Computed values

HfMoCu (P4/nmm)
functional: DFT-HSE06
cell volume per atom: 16.2 Å³/atom

Ni2B (I4/mcm), -1.2% axial strain in the [001] direction
functional: OFR2
cell volume per atom: 8.5 Å³/atom
lab value: unstrained Ni2B (I4/mcm): volume 8.82 Å³/atom (diffraction)

CSi3 (Cmcm)
functional: PET-OMAD-S (machine-learned potential)
cell volume per atom: 14.8 Å³/atom

MgIr2Ge (P4/mmm)
functional: DFT-r2SCAN
cell volume per atom: 14.1 Å³/atom

VMoNi4 (C2/m)
functional: DFT-r2SCAN
cell volume per atom: 11.6 Å³/atom

PdTe2 (P-3m1)
functional: mBEEF
cell volume per atom: 23.7 Å³/atom
lab value: volume 23.90 Å³/atom (113 K, diffraction)

ordered SnS0.2Se0.8 (C2/m)
functional: DFT-r2SCAN
cell volume per atom: 26.7 Å³/atom

Al3NPAs (Imm2), biaxial ε∥ = -1%, (001) plane
functional: DFT-PBEsol
cell volume per atom: 16.9 Å³/atom